Simulation summary

* intermetallic LuRhAl5 (P4/mmm): DFT (PBE) density 5.53 g/cm³, energy above competing phases 15 meV/atom, cohesive energy 4.46 eV/atom, states at Fermi level 0.30 per eV per atom
* Rb2O3(ClO4) (Pmn2_1): DFT (r2SCAN) (remark: the magnetic order is undecided) largest atomic moment 0.29 μB, magnetisation 0.06 T, lead of parallel spins over the best other order 0.0 meV per magnetic atom
* LiSr2Rh (Fm-3m): DFT (PBEsol) density 4.63 g/cm³, states at Fermi level 0.18 per eV per atom
* PdTe2 (P-3m1), +1.6% biaxial strain in the (0001) plane: SevenNet-0 (machine-learned potential) volume 25.8 Å³ per atom; vs observed: unstrained PdTe2 (P-3m1): volume 23.90 Å³/atom (113 K, diffraction)
* magnesium titanium tin oxide (Mg2TiSnO6) (R3): DFT (PBEsol) shear modulus (Hill average) 80.09 GPa, Young's modulus (Hill average) 205.9 GPa, highest zone-centre vibration of the computed cell 669.9 cm⁻¹, energy of mixing from MgTiO3 and MgSnO3 in the R-3 structure 28.59 meV/atom, Poisson's ratio (Hill average) 0.285, longitudinal speed of sound in a polycrystal 7.458 km/s
* rubidium lithium oxide (RbLiO) (P4/nmm): DFT (PBEsol) (remark: doubtful) density 3.705 g/cm³, lattice constant c 7.861 Å
* Si: the Si(001) surface with 2 Ge and 3 H added, structure 4d82d3: PBEsol energy from the start -0.87 eV
* calcium iodide (P-3m1): hybrid DFT (HSE06) theoretical least direct gap 5.20 eV
* K2CrOF5 (Cmcm): r2SCAN+U formation energy -2.74 eV per atom
* quadruple perovskite YCu3Co4O12: DFT (r2SCAN) density 6.62 g/cm³, energy above competing phases -8 meV/atom, cohesive energy 4.86 eV/atom
* ordered Hf0.25Zr0.25Ti0.5O2 (C222): DFT (PBEsol) (remark: doubtful: the cell and its end members may not have kept one structure) energy of mixing from ZrTiO4 and HfTiO4 in the I-4m2 structure 0.648 meV/atom
* Rb2Au2P2Se6 (C2/m): optB86b-vdW density 5.47 g/cm³, energy above competing phases -22 meV/atom